DFT results

In4NAs3 [#156], at 1.5 gigapascals / MACE-MPA-0 (machine-learned potential) / softest optical mode frequency at q = 0 (negative if unstable) 29.84 1/cm
Sr2N2Cl [C2/c] / HSE06 / softest optical mode frequency at q = 0 (negative if unstable) 86.85 1/cm
BaAs2Bi [#12] / MACE-MPA-0 (machine-learned potential) / softest optical mode frequency at q = 0 (negative if unstable) 23.08 1/cm
AgInTe2O8 [C2/m], +3% biaxial strain in the (001) plane / r2SCAN (remark: doubtful: it relaxed to a cell whose proportions differ from the given one's by over 8%) / softest optical mode frequency at q = 0 (negative if unstable) 51.80 1/cm
Li2O [Fm-3m], +6.75% shear strain between [001] and [110] / r2SCAN / softest optical mode frequency at q = 0 (negative if unstable) 402.4 1/cm / mean clamped-ion dielectric constant 2.740 / zero-frequency electronic refractive index (directional average) 1.655; vs experimental value: unstrained Li2O (Fm-3m): electronic permittivity = 2.68 (infrared reflectivity); unstrained Li2O (antifluorite (C1), Fm-3m): refractive index = 1.644 (at 589 nm)
NiCoZr2 [#11], (001) biaxial strain, ε = -1% / PBEsol / softest optical mode frequency at q = 0 (negative if unstable) 92.87 1/cm
3R-molybdenum diselenide [#160] / vdW-DF2 / softest optical mode frequency at q = 0 (negative if unstable) 143.7 1/cm
IrRhPt10 [I4/mmm], at 3 GPa / PBEsol / softest optical mode frequency at q = 0 (negative if unstable) 54.42 1/cm
carbonyl sulfide (COS) [#160], at 3 gigapascals / rev-vdW-DF2 / softest optical mode frequency at q = 0 (negative if unstable) 156.9 1/cm
Lu2SbO2 [#139] / PBEsol / softest optical mode frequency at q = 0 (negative if unstable) 62.92 1/cm
TiZr2HfO8 [#111], (100) biaxial strain, ε = +0.5% / PBEsol / softest optical mode frequency at q = 0 (negative if unstable) 114.2 1/cm / mean clamped-ion dielectric constant 5.749 / zero-frequency electronic refractive index (directional average) 2.398
VCu2MgTe4 [#121] / PET-OMat-S (machine-learned potential) / softest optical mode frequency at q = 0 (negative if unstable) 49.53 1/cm
ZrPdSn [P63/mmc] / PET-OMAD-S (machine-learned potential) / softest optical mode frequency at q = 0 (negative if unstable) 46.60 1/cm
PtZnMoTa [#47] / MACE-MPA-0 (machine-learned potential) / softest optical mode frequency at q = 0 (negative if unstable) 84.32 1/cm
Lu2MgO4 [#64] / SevenNet-0 (machine-learned potential) / softest optical mode frequency at q = 0 (negative if unstable) -162.5 1/cm
SnCsFBr2 [#11], at 6 gigapascals / PBEsol (remark: doubtful: two programs disagree under PBEsol) / softest optical mode frequency at q = 0 (negative if unstable) 48.27 1/cm
ZnAu2SiS4 [#31], biaxially strained by -3.6% in the (001) plane, cell otherwise fixed / PBEsol / softest optical mode frequency at q = 0 (negative if unstable) -31.58 1/cm
InGa2B2Bi5 [#160], lattice fixed to that of InGa2B2Sb5 / PET-MAD-S 1.6 (machine-learned potential) / softest optical mode frequency at q = 0 (negative if unstable) 19.75 1/cm
BaInFeF6 [P3m1] / HSE06 / softest optical mode frequency at q = 0 (negative if unstable) -28.97 1/cm
HgHf2Ti [P4/mmm] / PBEsol / softest optical mode frequency at q = 0 (negative if unstable) 75.19 1/cm
ZnPd2MgSr [#119] / PBEsol / softest optical mode frequency at q = 0 (negative if unstable) 91.71 1/cm / basal-plane resistivity due to electron-phonon scattering at 300 K 8.461 μΩ cm / c-axis electron-phonon resistivity at 300 K 10.71 μΩ cm / electron-phonon coupling constant λ 0.191 / mean free path le of conduction electrons at 300 K 18.38 nm
ZnMgSrSi2 [#119] / SevenNet-l3i5 (machine-learned potential) / softest optical mode frequency at q = 0 (negative if unstable) 82.07 1/cm
In3NaSb2Te2 [#115] / PBEsol / softest optical mode frequency at q = 0 (negative if unstable) 24.78 1/cm
Sn2Ge3Si3 [R3m] / PBEsol / softest optical mode frequency at q = 0 (negative if unstable) 41.23 1/cm
PbSrS2 [#166] / HSE06 / softest optical mode frequency at q = 0 (negative if unstable) 52.15 1/cm
ZnMg5O6 [#123] / PBEsol / softest optical mode frequency at q = 0 (negative if unstable) 120.8 1/cm / isotropic average of the lattice thermal conductivity tensor at 300 K 20.46 W/(m·K) / κL perpendicular to c at 300 K 23.77 W/(m·K) / c-axis κ_lat at 300 K 13.83 W/(m·K) / isotopically pure lattice thermal conductivity κ_pure at 300 K, averaged over x, y and z 21.46 W/(m·K)
ScPSe3 [#11] / PET-OMAD-S+D3(BJ) (machine-learned potential) / softest optical mode frequency at q = 0 (negative if unstable) 51.36 1/cm
W [P6/mmm] / PBEsol / softest optical mode frequency at q = 0 (negative if unstable) -207.0 1/cm
V2ZrBaO8 [#164] / r2SCAN / softest optical mode frequency at q = 0 (negative if unstable) 20.19 1/cm
SnPbSSe [#160], at 2 gigapascals / N12 / softest optical mode frequency at q = 0 (negative if unstable) 10.11 1/cm
ditungsten carbide (W2C) [#166] / PBEsol / softest optical mode frequency at q = 0 (negative if unstable) 120.8 1/cm / basal-plane resistivity due to electron-phonon scattering at 300 K 10.55 μΩ cm / c-axis electron-phonon resistivity at 300 K 15.76 μΩ cm / electron-phonon coupling constant λ 0.460 / mean free path le of conduction electrons at 300 K 7.318 nm; vs experimental value: W2C (Fe2N type, P63/mmc): resistivity = 81 μΩ cm; W2C (L'3 type, hexagonal, P63/mmc): resistivity = 80 μΩ cm
LaCo2SiAs [I4mm] / PET-OMat-S (machine-learned potential) / softest optical mode frequency at q = 0 (negative if unstable) 130.7 1/cm